DFT results

- EuCrAmSnO₆ [F4̄3m, no. 216]: r2SCAN+U magnetic moment per atom 1.0 μB per atom
- Cu(110) grown on GaO₂H(100): r2SCAN+rVV10 (remark: this method failed a lab check: work of separation) work of separation 0.735 J/m^2
- HfZr₆N₇ [I4/mmm, no. 139]: GGA-PBEsol DOS within ~0.4 eV of E_F 0.315 states/eV per atom
- MoS₃ [P6₃, no. 173]: PBE0 computed bandgap 1.5 eV
- enargite-type Cu₃PSe₄: HSE computed bandgap 1.1 eV [experiment: band gap 1.35 eV (optical band gap)]
- Sb₂Te₂Se [R3m, no. 160], hole carriers: HSE06+SOC thermoelectric power at room temperature and a carrier density of 1e+18 cm⁻³ 346 uV/K, thermoelectric power at room temperature and a carrier density of 1e+19 cm⁻³ 207 uV/K, thermoelectric power at room temperature and a carrier density of 1e+20 cm⁻³ 124 uV/K, thermoelectric power at room temperature and a carrier density of 1e+21 cm⁻³ 30 uV/K
- TaNbCu₃In₃ [P4mm, no. 99]: r²SCAN computed bandgap 0.0 eV
- amorphous Zr2Al2O7, C on O's site, mean over sites: HSE (remark: this method missed its lab check; a learned potential made the glass) vertical (Franck–Condon) -2 → -1 transition level above the VBM 2.34 eV, vertical CTL (-2 → -1) depth from the CBM 2.93 eV
- Tl₂FeCl₄ [P2₁, no. 4]: r2SCAN+U+rVV10 formation energy from the elements -1.2 eV atom⁻¹
- CsCd2MnBr8 [P-1]: HSE largest magnitude of the magnetisation integrated over one Mn-centred atomic sphere 4.00 μB
- TiO2, B migration by the interstitial mechanism, anatase, charge +3: HSE (remark: this method missed its lab check) E_mig for diffusion in three dimensions 1.02 eV
- ZnSiSO₂ [Pmc2₁, no. 26], P = 4 GPa: r2SCAN+rVV10 volume 12 Å^3/atom